compound	space group	case	method	remark	result	experiment
V3Al2N	P4_132, No. 213	-	r²SCAN	-	quadrupole coupling size (Al) 2.55 MHz; highest NQR line (Al) 0.765 MHz; field gradient Vzz (N) -0.85 ×10²¹ V/m²; field gradient's asymmetry (N) 0.00; quadrupole coupling size (N) 0.421 MHz; highest NQR line (N) 0.316 MHz	-
La2EuB10O19	C2, No. 5	-	r²SCAN	-	magnetisation 0.24 T	-
Ba2HfTiRh2P4	C222	-	r²SCAN	-	lowest optical phonon at the zone centre (negative if imaginary) 73.73 cm⁻¹	-
Ni6Pt5	P1, No. 1	-	r²SCAN	-	bulk modulus 216 GPa	-
Cr(110) bonded to RuO2(110)	-	-	r²SCAN+rVV10	-	spacing 1.14 Å	-
amorphous Si66Zr25Al9 oxide	-	-	r²SCAN+rVV10	a learned potential made the glass	density 3.055 g/cm³; Young's modulus 74.856 GPa; mean coordination of the cations 4.414; mean bond length 1.776 Å; formation energy -3.120 eV/atom	-
BaTeF6	Fdd2	(100) surface, ending in F over F and Ba, from the bulk band edges	r²SCAN	-	surface electron affinity 1.80 eV	-
Sr2BiCrO6	C2/m, No. 12	-	HSE06	-	electronic permittivity 4.74; refractive index 2.18; birefringence 0.031; reflectance below the gap 0.137; electronic polarisability 17.3 Å³ per formula unit	-
MgB7	Imma, No. 74	Ge_B defect (site 5 of 5), 1 in 56	HSE06	doubtful: the cell isn't fully relaxed	theoretical widest gap near the Fermi level 1.865 eV; theoretical gap between filled and empty levels 0.000 eV	undoped MgB7 (Imma): band gap 1.9 eV (single crystal, UV-vis spectroscopy)
BaAg4Ge	Cmcm, No. 63	-	r²SCAN	-	colour CIELAB (L*) 80; colour CIELAB (a*) 1; colour CIELAB (b*) 4; colour CIELAB (C*) 4	-
CsK2InO3	C2/m, No. 12	-	r²SCAN	-	quadrupole coupling size (In) 286 MHz; highest NQR line (In) 47.6 MHz	-
Li2Se2 (10-10)	P6_3/mmc, No. 194	-	r²SCAN	-	surface energy 0.26 J/m2	-
Zn2PbSiSbP3	P1, No. 1	-	GGA-PBEsol	-	lowest optical phonon at the zone centre (negative if imaginary) 61.08 cm⁻¹	-
CaMn2O4	P-1, No. 2	-	r²SCAN+U	-	hole mass (at 3° from a) 1.3 m_e; hole mass (at 11° from the normal to the ac plane) 7.5 m_e; hole mass (at 10° from the normal to the ab plane) 27 m_e	-
Ba2PdAg3Bi4	P-4m2, No. 115	-	r²SCAN+rVV10	-	states at the Fermi level 0.44 per eV per atom	-
KBi	P2_1/c, No. 14	-	r²SCAN shifted to the HSE06 gap + SOC	-	refractive index at 589 nm (along b) 2.13; refractive index at 589 nm (at 31° from a) 2.76; refractive index at 589 nm (at 54° from c) 3.07	-
Ti3NbAl2C2 (10-11)	P3m1, No. 156	outermost layer a half-occupied layer of C, subsurface Al, Ti and Ti	r²SCAN	-	work function 4.34 eV	-
LaSn2	P-3m1, No. 164	-	PET-MAD-S 1.6 (machine-learned potential)	doubtful: it relaxed to a cell whose proportions differ from the given one's by over 8%; without LO-TO splitting	top optical phonon 138 cm-1	-
MgIn2Te2Se2	C2	holes	r²SCAN + SOC	-	highest power factor over relaxation time (300 K) 14 ×10¹⁰ W/(m K² s); highest power factor over relaxation time (600 K) 33 ×10¹⁰ W/(m K² s); highest power factor over relaxation time (900 K) 47 ×10¹⁰ W/(m K² s)	-
HfFe4Pd	F-43m	-	MACE-MPA-0 (machine-learned potential)	-	lowest optical phonon at the zone centre (negative if imaginary) 121.5 cm⁻¹	-
A-site-ordered perovskite AgCu3V4O12	-	-	r²SCAN	-	absorption of a small sphere in water (400 to 700 nm) 16 μm²/μm³; absorption of a small sphere in water (700 to 1350 nm) 8.9 μm²/μm³	-
FrV2S4	Pnnm, No. 58	-	r²SCAN	-	volume 23.7 Å³/atom	-
Cu2Ag5	I4/mmm	-	r²SCAN	-	mean Bader charge (Cu) 0.12 e; mean Bader charge (Ag) -0.05 e	-
huebnerite MnWO4	-	-	MS2	-	theoretical band gap 1.57 eV	-
ScTiRu2 (100)	Fm-3m, No. 225	outermost layer a half-occupied layer of Ru, subsurface ScTi	r²SCAN	-	tensile surface stress averaged over directions 1.6 N/m	-
Magnéli phase V5O9	-	-	r²SCAN+U	-	net moment 0.50 μB/atom	-
Na2AgUCl8	P2/m, No. 10	-	HSE06	-	sizes of the largest moments within atomic spheres (U) 1.07 μB	-
Ti2Te3 (10-2)	P2_1/m, No. 11	outermost layer Te, subsurface Te, Ti and Ti	r²SCAN+rVV10	-	moment within spheres of topmost atoms (Ti) 0.61 μB	-
ZrV2O6	Cm, No. 8	spins parallel	AM05	-	largest spin moment on one atom 1.093 μB	-
ordered LaP0.8Sb0.2	C2/m, No. 12	-1% biaxial strain in the (001) plane	r²SCAN	-	density of states within about 0.2 eV of the Fermi level 0.109 states/eV per atom	-
Ca2AgTeO6	P1, No. 1	-	r²SCAN	-	Neel temperature 17 K; mean field temperature 25 K; Curie Weiss temperature -5.0 K; magnon bandwidth 16 meV; fastest magnon speed 8.3 km/s; slowest magnon speed 2.0 km/s	-
PbFe(TeO3)2	C2/c, No. 15	-	r²SCAN+U+rVV10	-	sizes of spin moments (with spin-orbit coupling, Fe) 3.32 μB; net spin moment (with spin-orbit coupling) 4.00 μB per formula unit	-